Simulation summary

With PET-OMAD-S (machine-learned potential), we obtain for MgCdZn4S6 (space group P3m1) a lowest optical phonon at the zone centre (negative if imaginary) of 31.35 cm⁻¹, a mean lattice thermal conductivity at 300 K of 10.14 W/(m K), a lattice thermal conductivity across the c axis at 300 K of 11.62 W/(m K), a lattice thermal conductivity along the c axis at 300 K of 7.193 W/(m K) and a mean lattice thermal conductivity at 300 K with a single isotope of each element of 10.64 W/(m K).

Calculations on La5YAu4Li2 (space group I4mm) with MACE-MPA-0 (machine-learned potential) yield a lowest optical phonon at the zone centre (negative if imaginary) of 19.22 cm⁻¹.

Calculations on Ta4SnC2P (space group P-6m2) with MACE-MPA-0 (machine-learned potential) yield a lowest optical phonon at the zone centre (negative if imaginary) of 60.19 cm⁻¹.

Calculations on InGa6P7 (space group R3m) (+2% biaxial strain in the (0001) plane) with MACE-MPA-0 (machine-learned potential) yield a lowest optical phonon at the zone centre (negative if imaginary) of 40.76 cm⁻¹.

With DFT (r2SCAN), we obtain for monoclinic AlNbO4 a lowest optical phonon at the zone centre (negative if imaginary) of 124.9 cm⁻¹, a mean lattice thermal conductivity at 300 K of 16.66 W/(m K) and a mean lattice thermal conductivity at 300 K with a single isotope of each element of 16.66 W/(m K). In the lab, AlNbO4 (C2/m) shows a thermal conductivity of 2 W/(m K) (polycrystal, 90.6% dense, 298 K, laser flash with DSC heat capacity).

With EAM (force field), we obtain for FePdPt2 (space group P4/mmm) ([110] axis strained uniaxially by -0.75%) a lowest optical phonon at the zone centre (negative if imaginary) of 110.2 cm⁻¹.

With DFT (r2SCAN), we obtain for Mn3AsTe4 (space group I-42m) (remark: not the ground state) a lowest optical phonon at the zone centre (negative if imaginary) of -250.5 cm⁻¹.

Calculations on Zr5Pt3 (space group P-4m2) with hybrid DFT (HSE06) yield a lowest optical phonon at the zone centre (negative if imaginary) of 74.89 cm⁻¹.

Calculations on In4As2NP (space group Cm) (at 0.5 gigapascals) with DFT (PBEsol) yield a lowest optical phonon at the zone centre (negative if imaginary) of 30.35 cm⁻¹.

Calculations on Sr3Al2As4 (space group C2/c) ((100) in-plane biaxial strain of +1.5%) with DFT (r2SCAN) yield a lowest optical phonon at the zone centre (negative if imaginary) of 54.46 cm⁻¹, a mean electronic relative permittivity of 7.970 and a long-wavelength refractive index (mean over directions) of 2.823.

Calculations on HfO2 (space group Pca21) (-0.5% uniaxial strain along [100]) with DFT (PBEsol) yield a lowest optical phonon at the zone centre (negative if imaginary) of 120.3 cm⁻¹, a mean lattice thermal conductivity at 300 K of 11.99 W/(m K) and a mean lattice thermal conductivity at 300 K with a single isotope of each element of 12.03 W/(m K). In experiments on unstrained HfO2 (monoclinic, P21/c), the thermal conductivity is 1.14 W/(m K).

With PET-MAD-S 1.6 (machine-learned potential), we obtain for Zr5Zn2Al (space group I4/mmm) a lowest optical phonon at the zone centre (negative if imaginary) of 110.3 cm⁻¹.

Calculations on GdCuOSe (space group P4/nmm) with DFT (PBEsol) yield a lowest optical phonon at the zone centre (negative if imaginary) of 60.12 cm⁻¹.

With r2SCAN+D3(BJ), we obtain for TiWSSe3 (space group P3m1) a lowest optical phonon at the zone centre (negative if imaginary) of 24.77 cm⁻¹.

Calculations on Y4Ir3Au (space group P4/mmm) with PET-OMat-S (machine-learned potential) yield a lowest optical phonon at the zone centre (negative if imaginary) of 44.77 cm⁻¹.

With hybrid DFT (HSE06), we obtain for Ca4PbTe5 (space group I4/mmm) (+5.4% shear strain between [100] and [001]) a lowest optical phonon at the zone centre (negative if imaginary) of 28.43 cm⁻¹.

With DFT (PBEsol), we obtain for Sc3AuIn2Al3 (space group P-62m) a lowest optical phonon at the zone centre (negative if imaginary) of 80.16 cm⁻¹, a resistivity from phonons at 300 K (in the basal plane) of 38.02 μΩ cm, a resistivity from phonons at 300 K (along c) of 47.47 μΩ cm, an electron-phonon coupling constant λ of 0.283 and an electrons' mean free path at 300 K of 6.233 nm.

With DFT (PBEsol), we obtain for Ni4MnGe3 (space group Im-3m) (remark: not the ground state) a lowest optical phonon at the zone centre (negative if imaginary) of -60.62 cm⁻¹.

Calculations on α-Si3N4 ((11-20) in-plane biaxial strain of +4.5%) with DFT (PBEsol) yield a lowest optical phonon at the zone centre (negative if imaginary) of 199.7 cm⁻¹, a mean electronic relative permittivity of 4.480 and a long-wavelength refractive index (mean over directions) of 2.117. In experiments on unstrained Si3N4 (P63/m), the electronic permittivity is 4. In experiments on unstrained Si3N4 (α, P31c), the refractive index is 2.1 (single crystal).

Calculations on HfV2MoO6 (space group R3) with DFT (PBEsol) (remark: doubtful) yield a lowest optical phonon at the zone centre (negative if imaginary) of 112.2 cm⁻¹.

With DFT (PBEsol), we obtain for Ba2ZnO3 (space group Pnma) (lattice parameters set to Sr2ZnO3 values) a lowest optical phonon at the zone centre (negative if imaginary) of 50.85 cm⁻¹.

With PET-OMat-S (machine-learned potential), we obtain for FeIr4Ni4 (space group I4/mmm) a lowest optical phonon at the zone centre (negative if imaginary) of 111.3 cm⁻¹.

Calculations on HfTi2O6 (space group P-31m) with DFT (r2SCAN) yield a lowest optical phonon at the zone centre (negative if imaginary) of -38.84 cm⁻¹, a mean electronic relative permittivity of 5.753, a long-wavelength refractive index (mean over directions) of 2.398 and a birefringence (extraordinary less ordinary index) of -0.215.

Calculations on Ba2SnNbO6 (space group Fm-3m) with MACE-MPA-0 (machine-learned potential) yield a lowest optical phonon at the zone centre (negative if imaginary) of 46.83 cm⁻¹.